formula	space group	functional	remark	result	lab value
Ag16Be7Ge8VS32	C2	r2SCANh	-	maximum on-site magnetic moment 2.24 Bohr magnetons; saturation magnetisation μ_0M_s 0.03 T	-
Ba2V2Se5	Pbam	r2SCAN	-	maximum on-site magnetic moment 1.59 Bohr magnetons; saturation magnetisation μ_0M_s 0.00 T	-
Fe4Rh3Ir9	P4/mmm	r2SCAN	-	maximum on-site magnetic moment 3.23 Bohr magnetons; saturation magnetisation μ_0M_s 0.00 T; spin polarization ratio at the Fermi energy (absolute value) 0.00 %; energy of the lowest non-ferromagnetic order relative to the ferromagnetic state -15 meV per magnetic atom	-
GaCrMoTe4	P4/nmm	r2SCAN+rVV10	the magnetic order is undecided	maximum on-site magnetic moment 3.44 Bohr magnetons; saturation magnetisation μ_0M_s 0.00 T; spin polarization ratio at the Fermi energy (absolute value) 0.00 %; energy of the lowest non-ferromagnetic order relative to the ferromagnetic state -1 meV per magnetic atom	-
CrGeTe3	R-3	rev-vdW-DF2	-	maximum on-site magnetic moment 3.02 Bohr magnetons; saturation magnetisation μ_0M_s 0.25 T; energy of the lowest non-ferromagnetic order relative to the ferromagnetic state 5 meV per magnetic atom	ordered moment = 3 μB (layered van der Waals crystal, ferromagnetic, single crystal, for Cr, 10 K, magnetization), net moment = 0.6 μB/atom (roughly, at 2 K, by SQUID magnetometry, on a single crystal)
Sr2CuSbO6	Fm-3m	r2SCAN+U	-	maximum on-site magnetic moment 1.00 Bohr magnetons; saturation magnetisation μ_0M_s 0.00 T; energy of the lowest non-ferromagnetic order relative to the ferromagnetic state -98 meV per magnetic atom	-
Cs3PrN2	P-1	r2SCAN	4f moments left out	maximum on-site magnetic moment 0.18 Bohr magnetons; saturation magnetisation μ_0M_s 0.00 T; spin polarization ratio at the Fermi energy (absolute value) 0.00 %; energy of the lowest non-ferromagnetic order relative to the ferromagnetic state -32 meV per magnetic atom	-
PaZnGa	P63/mmc	r2SCAN	the magnetic order is undecided	maximum on-site magnetic moment 0.63 Bohr magnetons; saturation magnetisation μ_0M_s 0.00 T; spin polarization ratio at the Fermi energy (absolute value) 0.00 %; energy of the lowest non-ferromagnetic order relative to the ferromagnetic state -5 meV per magnetic atom	-
Ba2Co(PO4)2	P21/c	r2SCAN+U	-	maximum on-site magnetic moment 2.62 Bohr magnetons; saturation magnetisation μ_0M_s 0.00 T; energy of the lowest non-ferromagnetic order relative to the ferromagnetic state -1 meV per magnetic atom	-
NaV2Mo2O8(AsO4)	P-1	r2SCAN+rVV10	-	maximum on-site magnetic moment 1.40 Bohr magnetons; saturation magnetisation μ_0M_s 0.00 T; energy of the lowest non-ferromagnetic order relative to the ferromagnetic state -12 meV per magnetic atom	-
Sc2Sn	P-62m	r2SCAN	-	maximum on-site magnetic moment 0.63 Bohr magnetons; saturation magnetisation μ_0M_s 0.32 T; spin polarization ratio at the Fermi energy (absolute value) 72 %; energy of the lowest non-ferromagnetic order relative to the ferromagnetic state 33 meV per magnetic atom	-
GdMgRuB6	Pmma	r2SCAN	the magnetic order is undecided	maximum on-site magnetic moment 6.95 Bohr magnetons; saturation magnetisation μ_0M_s 0.90 T; spin polarization ratio at the Fermi energy (absolute value) 5 %; energy of the lowest non-ferromagnetic order relative to the ferromagnetic state 2 meV per magnetic atom	-
Ba6VMo5O24	P-1	r2SCAN+U	the magnetic order is undecided	maximum on-site magnetic moment 0.58 Bohr magnetons; saturation magnetisation μ_0M_s 0.02 T; energy of the lowest non-ferromagnetic order relative to the ferromagnetic state 0.0 meV per magnetic atom	-
BaPr2Cu2	Cmmm	r2SCAN+rVV10	4f moments left out; the magnetic order is undecided	maximum on-site magnetic moment 0.07 Bohr magnetons; saturation magnetisation μ_0M_s 0.02 T; spin polarization ratio at the Fermi energy (absolute value) 17 %	-
Co3TiS5	P-3m1	r2SCAN+rVV10	the magnetic order is undecided	maximum on-site magnetic moment 2.04 Bohr magnetons; saturation magnetisation μ_0M_s 0.00 T; spin polarization ratio at the Fermi energy (absolute value) 0.00 %; energy of the lowest non-ferromagnetic order relative to the ferromagnetic state -52 meV per magnetic atom	-
MnVTe3	P21/m	r2SCAN+rVV10	-	maximum on-site magnetic moment 4.02 Bohr magnetons; saturation magnetisation μ_0M_s 0.55 T; spin polarization ratio at the Fermi energy (absolute value) 92 %; energy of the lowest non-ferromagnetic order relative to the ferromagnetic state 33 meV per magnetic atom	-
La3MnFeS7	P63	r2SCAN	-	maximum on-site magnetic moment 4.23 Bohr magnetons; saturation magnetisation μ_0M_s 0.00 T; energy of the lowest non-ferromagnetic order relative to the ferromagnetic state -75 meV per magnetic atom	-
rhombohedral FeF3	R-3c	r2SCAN+U+rVV10	-	maximum on-site magnetic moment 4.08 Bohr magnetons; saturation magnetisation μ_0M_s 0.00 T; energy of the lowest non-ferromagnetic order relative to the ferromagnetic state -126.8 meV per magnetic atom	ordered moment = 4.45 μB (rhombohedral, for Fe, neutron diffraction), saturation magnetisation = 0.004 T (300 K, weak net moment of antiferromagnet)
Mn3B	Cmcm	r2SCAN	-	maximum on-site magnetic moment 2.94 Bohr magnetons; saturation magnetisation μ_0M_s 0.00 T; spin polarization ratio at the Fermi energy (absolute value) 0.00 %; energy of the lowest non-ferromagnetic order relative to the ferromagnetic state -215 meV per magnetic atom	-
Ni3(O2)4	R-3	r2SCAN	-	maximum on-site magnetic moment 1.39 Bohr magnetons; saturation magnetisation μ_0M_s 0.13 T; spin polarization ratio at the Fermi energy (absolute value) 38 %; energy of the lowest non-ferromagnetic order relative to the ferromagnetic state -20 meV per magnetic atom	-
LaMn3AlN4	I41/a	r2SCAN	-	maximum on-site magnetic moment 3.53 Bohr magnetons; energy of the lowest non-ferromagnetic order relative to the ferromagnetic state -367 meV per magnetic atom	-
Cu7Mn11O24	P1	r2SCAN+U	-	maximum on-site magnetic moment 3.41 Bohr magnetons; saturation magnetisation μ_0M_s 0.96 T; spin polarization ratio at the Fermi energy (absolute value) 100 %; energy of the lowest non-ferromagnetic order relative to the ferromagnetic state -8 meV per magnetic atom	-
GdCu3O3	P2/c	r2SCAN	-	maximum on-site magnetic moment 6.84 Bohr magnetons; saturation magnetisation μ_0M_s 0.00 T; energy of the lowest non-ferromagnetic order relative to the ferromagnetic state -5 meV per magnetic atom	-
Ti5Nb2O14	Cmm2	r2SCAN+U	-	maximum on-site magnetic moment 0.64 Bohr magnetons	-